Task: estimate the HSE06 result for Ga₅As₃Te₃ in Cm, no. 8.
Answer: calculated direct gap E_g^dir 0.85 eV, calculated band-gap energy (incl. SOC) 0.71 eV, mass density 5.44 g/cc and E_hull (compound itself excluded from the hull) 27 meV per atom

Task: estimate the r2SCAN result for the 119Sn Mössbauer effect in In₂Sn in R-3m, no. 166.
Answer: Sn isomer shift δ (vs. CaSnO₃ or SnO₂) 2.45 mm/s, electric quadrupole splitting at the tin nucleus 1.02 mm/s, zz component of the Sn electric-field-gradient tensor in its principal axis system -12.3 ×10²¹ V/m² and Sn quadrupolar asymmetry parameter η_Q 0.00

When MnMoO4 (C2/m) is measured, a = 10.469, b = 9.516, c = 7.143 Å (single crystal, single-crystal X-ray diffraction, on the paper's own axes).
Q: What does HSE06 give for α-MnMoO₄?
A: The lattice parameter a is 10.529 Å, the b-axis length is 9.563 Å, the lattice parameter c is 7.157 Å and the lattice angle β is 105.78 deg.

Task: estimate the PET-OMat-S (machine-learned potential) result for CsCd₄P₃ in P4/mmm, no. 123 (remark: without LO-TO splitting).
Answer: top zone-centre optical mode 248 cm^-1

Task: estimate the Stillinger-Weber (force field) result for HgZnS2 in Pna21.
Answer: arithmetic mean of the Voigt and Reuss shear moduli 20.48 GPa, Young's modulus E in the Hill approximation 55.96 GPa, Poisson's ratio ν_H in the Hill approximation 0.366, v_L (polycrystal) 3.972 km/s, polycrystalline transverse sound velocity 1.826 km/s and θ_D from the mean sound velocity 217.6 K

Task: estimate the r2SCAN+rVV10 with HSE06 band edges result for Fd-3m SrPd2(100) on Fm-3m LiBr(100) (remark: this method failed a lab check: a barrier's change between two metals on one substrate).
Answer: Schottky barrier Φ_n 2.23 eV and Schottky barrier Φ_p 3.90 eV

As measured, KIO3 (P1) has a volume of 17.76 Å³/atom (diffraction).
Task: estimate the MACE-MPA-0 (machine-learned potential) result for KIO3 in Pmn21.
Answer: volume per atom 19.0 A^3/atom

Task: estimate the r2SCAN result for Ni2TaAl in Fm-3m.
Answer: highest phonon energy ħω_max 40 meV

Q: What does HSE06 give for Ag₂CdSnTe₄ in I-42m, no. 121?
A: The calculated electronic band gap is 0.61 eV.

Task: estimate the r2SCAN+rVV10 result for Rb2PtAs2 in Cmcm (at 300 K).
Answer: median MFP of heat-carrying phonons 11 nm, median group speed of heat-conducting phonon modes 1.4 km/s and median phonon lifetime (heat-carrying modes) 7.3 ps

Q: What does r2SCAN give for YAs/CdTe(110)?
A: The interfacial energy is 0.628 J/m².

Q: What does phonons alone in r2SCAN, at 300 K give for Ho₂BeAl₂B₇ in Amm2, no. 38?
A: The electron MFP at 300 K from r²SCAN is 18.7 nm.